r²SCAN predicts that Sr5In2Bi in I4/mcm has a K_0 of 25 GPa.

r²SCAN predicts that UCu2P2 in P-3m1 has a maximum spin moment within an atomic sphere of 1.98 μ_B. Experiment gives UCu2P2 (P-3m1) an ordered moment of 2 μB (for U).

r2SCAN and r2SCAN+rVV10 predicts that Bi₁₀Ca₂O₁₇ in P1 (remark: signs depend on the cell's orientation) has a Pockels coefficient r42 of -0.38 pm/V, a Pockels coefficient r51 of -0.32 pm/V, a Pockels coefficient r61 of 0.31 pm/V, a Pockels coefficient r43 of 0.23 pm/V, a Pockels coefficient r22 of 0.07 pm/V and a Pockels coefficient r53 of 0.00 pm/V.

GGA-PBEsol gives SnAlAuSe₄ in C2 (ordered variant in I4̄) a unit-cell parameter a of 8.020 angstrom, a b lattice parameter of 11.16 angstrom, a lattice parameter c of 5.674 angstrom, a crystallographic density D_x of 6.088 g cm⁻³ and a ⟨d_NN⟩ of 2.460 angstrom.

r²SCAN predicts that the (0001) surface of ZnRhF6 in R-3 (ending in half a plane of Zn over 3 F) has a magnetic moment within the atomic spheres of the uppermost Rh atoms of 0.54 μ_B.

r2SCAN+rVV10, from the optical spectrum gives In₃S₄ in P4̄3m a plasma frequency of the conduction electrons of 3.02 eV.

LDA gives LiHg2TlTe2Se2 in C2 (remark: doubtful: it includes the strain energy of another functional's geometry) an E_f of -0.32 eV/atom.

r²SCAN predicts that Co8Au in I4/mmm has a magnitude of the spin contribution to the cobalt magnetic moment in the presence of SOC of 1.92 μ_B and a total m_s (with SOC) of 14.39 μB per formula unit.

r2SCAN+rVV10 with HSE06 band edges predicts that P4mm BaTiO3(110) on Cm AlGa3N4(010) [wurtzite (11-20)] has a valence band offset E_v(film) − E_v(substrate) of -2.00 eV and a conduction band offset E_c(film) − E_c(substrate) of -2.45 eV.

r²SCAN gives Cu₄La₄O₄SeS₃ in P4mm a Fröhlich polaron constant α of conduction electrons of 1.59, an e⁻ polaron binding energy of 65 meV, a polaron-renormalized electron effective mass of 0.87 m_0, a Frohlich coupling strength for holes of 2.04, a stabilisation energy of the hole polaron of 84 meV and a hole polaron effective mass of 1.6 m_0.

r²SCAN gives ZrSi2 in Cmcm (at 300 K) (remark: metallic, and in good metals electrons carry most of the heat; the lattice part leaves out scattering by electrons, so may be too high) a carrier thermal conductivity at 300 K according to the Wiedemann–Franz law of 43 W/mK, a κ_ph of 23 W/mK, a lattice thermal conductivity κ_pure of isotopically pure material of 25 W/mK, a κ_L at 100 nm grain size of 14 W/mK, a lattice thermal diffusivity (D_lat) of 10 mm²/s, a C_V of 2.16 MJ/(m³ K) and a heat-capacity-weighted relative anharmonic linewidth (% of phonon frequency) of 0.55. In the lab, it shows a thermal conductivity of 15.6 W/(m K) (293 K).

r2SCAN+rVV10 predicts that C₁₄H₁₅N₃ in Cc has an E_hull of 158 meV per atom, a cohesive energy per atom of 4.96 eV/atom and a crystallographic density D_x of 1.32 g cm⁻³.

r²SCAN gives a (100)-oriented surface of Be₃SiAs₂Se₂ in P4̄m2 (remark: may be polar) an E_surf of 0.86 J/m².

r²SCAN predicts that Ga₄Ru₃Y₂ in Fmmm has a maximum spin moment within an atomic sphere of 0.93 μ_B.

r²SCAN gives ZnMg₂S₂Te in P3m1 (at the lattice parameters of Mg₂SnS₂Te) a ⟨d_NN⟩ of 2.571 angstrom and a ⟨d_NN⟩ (Zn site, 6-fold coordination) of 2.852 angstrom.

r²SCAN gives the (10-12) surface of Cr4AlGeC2 in P-6m2 an E_surf of 1.70 J/m².

MACE-MPA-0 (machine-learned potential) gives AlIrTaLi in F4̄3m (under an applied pressure of 4 GPa) a volume per atom of 14.2 Å3/atom.

PBE0 gives the N_O-Hf_La complex in hexagonal lanthana (remark: the host may rearrange around N_O(+2)) a binding energy (Hf_La (q = +1) + N_O (q = +2) -> (Hf_La–N_O) (q = +3), positive means attraction) of 0.59 eV.

optB88-vdW predicts that a neutral Pt vacancy (site 2 of 3) in TiPt3SSe7 in Cm (24-atom cell) has a calculated energy gap between occupied and unoccupied states of 0.000 eV.

r2SCAN+rVV10 gives AsTeCl in P3m1 a DOS effective mass m_d* of the conduction band of 0.25 m_0, an effective DOS N_c (T = 300 K) of 3.2e+18 per cm³, a gap to the next-higher conduction band of 0.59 eV, a hole mass of 0.84 m_0, an effective hole mass for density of states calculations of 1.7 m_0 and an effective density of states at the valence band edge at 300 K of 5.6e+19 per cm³.

r2SCAN+rVV10 predicts that Pm-3m YAg(110) on R3m InGaZnO4(11-20) (remark: this method failed a lab check: work of separation) has a work of separation of 2.88 J/m².

r2SCAN+rVV10 predicts that L12 Rh₃Th has a total magnetic moment per atom of 0.00 μ_B/atom.

r²SCAN predicts that chalcopyrite CdSnP2 in I-42d has a high-frequency dielectric constant ε_∞ (r2SCAN) of 10.74. Measurements on CdSnP2 (I-42d) find an electronic permittivity of 10 (chalcopyrite).

r²SCAN predicts that CdAuAg₃Ba in P6̄m2 has a volume per atom of 23.2 Å3/atom.

r²SCAN predicts that Cu4Au in Immm has a ρλ product along the least favorable axis of 9.48 ×10⁻¹⁶ Ω m².

r²SCAN predicts that AcCN₂Cl in P2₁/m has a C–N nearest-neighbor distance of 1.21 angstrom, an Ac–N nearest-neighbor distance of 2.65 angstrom and an Ac–Cl nearest-neighbor distance of 3.16 angstrom.

r²SCAN gives AlZn₃Ba₂ in Cm an E_f of -0.22 eV/atom.

r²SCAN gives alpha-silver difluoride (temperature: 300 K) a 50% quantile of the κ_L-weighted phonon frequency distribution of 59 cm⁻¹ and a 90% quantile of the κ_L-weighted phonon frequency distribution of 301 cm⁻¹.

r2SCAN+U+rVV10 shifted to the HSE06 gap gives Ti₂CsCl₇ in P2₁/m a direct absorption onset at α = 1 μm⁻¹ of 2.81 eV, a calculated absorption onset relative to the band gap of 0.00 eV, a direct absorption onset at α = 10 μm⁻¹ of 4.60 eV, an α_direct at λ = 589 nm of 0.00 per μm and an ideal solar cell efficiency for a 0.5 μm thick absorber with direct absorption only of 3.4 %.

TM gives Ga₆Al₂Y in P6/mmm (remark: doubtful: it includes the strain energy of another functional's geometry) an E_f of -0.15 eV/atom.

r2SCAN+rVV10 gives amorphous In58Sn19W14Si9 oxide (remark: a learned potential made the glass) a dens. of 6.449 g cm⁻³, an E of 92.546 GPa, an average cation coordination number of 5.517, an average bond length of 2.065 angstrom and a formation energy E_f of -1.975 eV/atom.

PBE+U predicts that BaV2O5(SeO3) in Pnma has a volume per atom of 14.9 Å3/atom. In experiments on it, the volume is 14.02 Å³/atom (296 K, diffraction).